Computed values

SrMg2Sb2 (space group P-3m1) (+1% biaxial strain in the (0001) plane) was studied in DFT-PBEsol, where its a-axis length equals 4.749 angstrom, its cell length c equals 7.706 angstrom, its mass per unit volume equals 4.190 g cm⁻³, its average nearest-neighbour interatomic distance equals 2.981 angstrom, its minimum first-shell distance around Sr equals 3.367 angstrom and its largest Sr–ligand distance in the first coordination shell equals 3.367 angstrom. Experimentally, unstrained SrMg2Sb2 (Al2CaSi2 type, P-3m1) has a density of 4.2 g/cm³ (X-ray density). Experimentally, unstrained SrMg2Sb2 (P-3m1) has a = 4.701, c = 7.822 Å (polycrystal, powder X-ray diffraction).

A 2D slab of HfSeTe was studied in DFT-PBE, where its a-axis length equals 3.868 angstrom, its average nearest-neighbour interatomic distance equals 2.755 angstrom, its thickness excluding van der Waals radii equals 3.341 angstrom, its minimum first-shell distance around Se equals 2.680 angstrom and its largest Se–ligand distance in the first coordination shell equals 2.680 angstrom.

GaAlN$_{2}$ (gallium aluminum nitride) (space group R3m) (+1.6% (0001) biaxial strain) was studied in DFT-PBEsol, where its a-axis length equals 3.191 angstrom, its cell length c equals 15.28 angstrom, its mass per unit volume equals 4.612 g cm⁻³, its average nearest-neighbour interatomic distance equals 1.918 angstrom, its minimum first-shell distance around Al equals 1.892 angstrom and its largest Al–ligand distance in the first coordination shell equals 1.931 angstrom.

hexagonal close-packed Pb was studied in DFT-r2SCAN, where its a-axis length equals 3.483 angstrom, its cell length c equals 5.922 angstrom, its mass per unit volume equals 11.06 g cm⁻³ and its average nearest-neighbour interatomic distance equals 3.483 angstrom. In experiments on it, a = 3.48, c = 5.59 Å (diffraction). In experiments on Pb (Fm-3m), the density is 11350 kg/m³ (293 K).

AsBGaSb (space group R3m) was studied in DFT-PBEsol, where its a-axis length equals 3.836 angstrom, its cell length c equals 19.06 angstrom, its mass per unit volume equals 5.684 g cm⁻³, its average nearest-neighbour interatomic distance equals 2.221 angstrom, its minimum first-shell distance around Sb equals 2.332 angstrom and its largest Sb–ligand distance in the first coordination shell equals 2.631 angstrom.

Within DFT-PBEsol, a substitutional indium impurity at the zinc site in CdMg$_{2}$ZnO$_{4}$ (cadmium magnesium zinc oxide) (space group Amm2) (1 of 4 replaced) is found to have an a-axis length of 3.356 angstrom, a length of lattice vector b of 7.915 angstrom, a cell length c of 8.315 angstrom, an average distance from the impurity site to the 4 nearest atoms of 2.107 angstrom and a change in cell volume per atom of 2.397 %.

Within DFT-PBEsol, hexagonal La$_{2}$O$_{3}$ (-0.5% uniaxial deformation along [11-20]) is found to have an a-axis length of 3.909 angstrom, a cell length c of 6.044 angstrom, a mass per unit volume of 6.793 g cm⁻³, an average nearest-neighbour interatomic distance of 2.414 angstrom, a minimum first-shell distance around O of 2.346 angstrom and a largest O–ligand distance in the first coordination shell of 2.716 angstrom. Experimentally, unstrained La2O3 (P-3m1) has a density of 6.51 g/cm³ (approximate). Experimentally, unstrained La2O3 (hexagonal, P-3m1) has a = 3.945, c = 6.151 Å.

chalcopyrite-type N$_{2}$NaP was studied in DFT-PBEsol, where its a-axis length equals 4.974 angstrom, its cell length c equals 7.020 angstrom, its mass per unit volume equals 3.135 g cm⁻³, its average nearest-neighbour interatomic distance equals 1.835 angstrom, its minimum first-shell distance around P equals 1.646 angstrom and its largest P–ligand distance in the first coordination shell equals 1.646 angstrom. Measurements on it find a = 4.972, c = 6.976 Å (diffraction).

otavite (CdCO3) (space group R-3c) was studied in DFT-PBEsol, where its a-axis length equals 4.960 angstrom, its cell length c equals 16.18 angstrom, its mass per unit volume equals 4.984 g cm⁻³, its average nearest-neighbour interatomic distance equals 1.495 angstrom, its minimum first-shell distance around Cd equals 2.296 angstrom and its largest Cd–ligand distance in the first coordination shell equals 2.296 angstrom. Experiment gives CdCO3 (R-3c) a = 4.92, c = 16.298 Å (calcite type (otavite), 299 K, X-ray diffraction) and a density of 5.0265 g/cm³ (otavite, X-ray).

Within DFT-PBE, a substitutional arsenic impurity at the silicon site in NaAlSi (sodium aluminum silicide) (space group Cmme) ((110)-oriented, in-plane biaxial strain of -1%, 1 of 8 sites doped) is found to have an a-axis length of 5.787 angstrom, a length of lattice vector b of 5.952 angstrom, a cell length c of 7.275 angstrom, an average distance from the impurity site to the 4 nearest atoms of 2.639 angstrom and a change in cell volume per atom of 0.951 %.

GaN (gallium nitride) (-2.25% (0001) biaxial strain) was studied in DFT-PBEsol, where its a-axis length equals 3.110 angstrom, its cell length c equals 5.240 angstrom, its mass per unit volume equals 6.336 g cm⁻³, its average nearest-neighbour interatomic distance equals 1.919 angstrom, its minimum first-shell distance around Ga equals 1.919 angstrom and its largest Ga–ligand distance in the first coordination shell equals 1.942 angstrom. In the lab, unstrained GaN (P63mc) shows a density of 6.1 g/cm³ (298 K). In the lab, unstrained GaN (hexagonal, P63mc) shows a = 3.189, c = 5.182 Å (300 K).

CdZnSe$_{2}$ (cadmium zinc selenide) (space group P-4m2) was studied in DFT-PBEsol, where its a-axis length equals 4.125 angstrom, its cell length c equals 5.919 angstrom, its mass per unit volume equals 5.535 g cm⁻³ and its average nearest-neighbour interatomic distance equals 2.500 angstrom.